DFT results

We ran MS-B86bl on Li2CdSnSe4 in I-42m and found that its volume per atom is 27.1 Å³ per atom. Measurements on Li2CdSnSe4 (Pna21) find a volume of 25.80 Å³/atom (293 K, diffraction). We ran r2SCAN+rVV10 on cubic LiAlSi (110) on a tetragonal CuInSe$_{2}$ (110) substrate and found that its interface separation energy is 1.60 J m⁻², its shortest interatomic distance across the interface is 2.31 Å and its interface dipole potential step ΔV is -0.592 eV. When TiNbSn$_{2}$ in Pmm2, No. 25 is calculated with r2SCAN, the volumetric mass density is 7.70 g/cm³, the E$_{hull}$ (compound itself excluded from the hull) is 43 meV per atom, the cohesive energy per atom is 4.64 eV/atom and the density of states at the Fermi energy is 0.44 per eV per atom. We ran r2SCAN+rVV10 on the (111) surface of BaCuSF in P4/nmm, No. 129 and found that its surface energy σ is 0.72 J m⁻².